Computed values

Formula	Symmetry	Case	Method	Remark	Result	measured
MgP₄	P2₁/c	sulfur substituting for phosphorus (S_P), on the 4e position, fractional coordinates 0.25, 0.21, 0.75	HSE06 hybrid DFT	-	(+/0) CTL above the VBM 1.13 eV; (+/0) CTL below the CBM 0.08 eV; (0/-) CTL above the VBM 1.15 eV; (0/-) CTL below the CBM 0.05 eV	-
ZrS₂I₂	C2/m	S 2p3/2 core level	HSE06 hybrid DFT	-	E_B measured from E_VBM 161.27 eV	-
Ag₂AlSbTe₄	I4̄	-	r2SCAN+rVV10 shifted to the HSE06 gap	-	ordinary refractive index at 589 nm 3.11; real part of the refractive index for E ∥ c at 589 nm 3.89	-
Ta₂Ir₃B₅	Imm2	-	r2SCAN meta-GGA	-	CIELAB lightness 78; a* 0.00; CIE 1976 b* coordinate 1; chroma (C*_ab) 1	-
Li₇Pb₂	P3̄m1	-	r2SCAN meta-GGA	-	E_form -0.38 eV/atom	-
Ti₇TaC₈	Fm3̄m	-	r2SCAN meta-GGA	-	bulk elastic modulus 273 GPa	-
Tl₂MgF₈	C2/m	-	r2SCAN meta-GGA	-	m_h* (18° from c*) 2.6 m_0; hole effective mass at 18 degrees from the crystallographic a direction 7.4 m_0	-
KSmS₂	R3̄m	-	PBEsol, with HSE06's band energies	-	acoustic phonon contribution to electron resistivity (to the nearest 5%) 0.00 %; τ_m (electrons) 11 fs; mobility of electrons along the most favourable axis, calculated with full matrix elements 36 cm²/(V s); magnitude of the Seebeck coefficient at an electron concentration of 10¹⁸ cm⁻³ in that model 490 uV/K; electron density-of-states effective mass (HSE06) 1.38 m_0; μ_n in the basal plane of a hexagonal, trigonal or tetragonal structure 36 cm²/(V s)	-
Ag₄TeSe₂	P1	-	r2SCAN meta-GGA	-	hole effective mass at 8 degrees from the crystallographic a direction 0.46 m_0; hole mass 9° off the (010) normal 1.8 m_0; m_h* (10° from c) 2.2 m_0	-
CaPdIn	Pnma	dilute Cu solute	r2SCAN meta-GGA	it replaces Pd	enthalpy of solution at saturation 0.10 eV; solute misfit volume -1.6 Å³ per solute atom	-
orthorhombic perovskite SrPbO₃	-	-	DFT (PBEsol)	-	a 6.025 angstrom; cell parameter along the b axis 8.341 angstrom; unit cell dimension c 5.864 angstrom	a = 5.952 Å (14 K, powder XRD, on the paper's own axes)
MgAgAl₃	P1̄	-	r2SCAN meta-GGA	-	CIELAB lightness 92; a* 0.00; CIE 1976 b* coordinate -1; chroma (C*_ab) 1	-